Computed values

According to DFT-r2SCAN, VMoAs2 (Pmc2_1) has a V/N of 16.0 Å3/atom.
At the DFT-HSE06 level, Sr2Cu2SiGe (P-6m2) shows a V/N of 23.4 Å3/atom.
At the DFT-HSE06 level, NbWMo4 (Cmmm) shows a V/N of 15.8 Å3/atom.
At the DFT-r2SCAN level, HoCoSn (Pnma) shows a V/N of 20.6 Å3/atom.
At the DFT-r2SCAN level, SrCo2Ga9 (P6/mmm) shows a V/N of 17.1 Å3/atom.
According to DFT-PBEsol, ScAlN2 (R-3m) (at 4 GPa) has a V/N of 9.6 Å3/atom.
At the DFT-r2SCAN level, YAu2Sn (P6_3/mmc) shows a V/N of 22.1 Å3/atom.
At the DFT-r2SCAN level, YCuTe2 (P3m1) shows a V/N of 28.2 Å3/atom.
According to DFT-r2SCAN, Rh2Pd3 (R-3m) (external pressure of 6 GPa) has a V/N of 14.1 Å3/atom.
At the DFT-HSE06 level, niggliite (PtSn) shows a V/N of 20.2 Å3/atom. In the lab, it shows a volume of 19.91 Å³/atom (diffraction).
At the DFT-r2SCAN level, Ta2Nb2CN (P3m1) (-2% isotropic strain within the (0001) plane) shows a V/N of 13.4 Å3/atom.
At the DFT-r2SCAN level, ZrPd9Al2 (P4/mmm) shows a V/N of 15.0 Å3/atom.